{"formula": "NdMnCo₃B", "sg": "P6/mmm, no. 191", "xc": "r²SCAN", "atomic volume [Å3/atom]": 13.4}
{"formula": "TlBiHgF₆", "sg": "P6̄, no. 174", "xc": "HSE06", "atomic volume [Å3/atom]": 15.2}
{"formula": "HBO₂", "sg": "P2₁2₁2₁, no. 19", "xc": "r2SCAN+rVV10", "atomic volume [Å3/atom]": 6.9, "measured": "HBO2 (P21/c): volume = 8.87 Å³/atom (diffraction)"}
{"formula": "rutile SnO₂", "sg": "P4₂/mnm, no. 136", "case": "external pressure of 4 GPa", "xc": "rigid-ion Morse (force field)", "atomic volume [Å3/atom]": 11.8, "measured": "SnO2 (P42/mnm) at ambient pressure: volume = 11.92 Å³/atom (diffraction)"}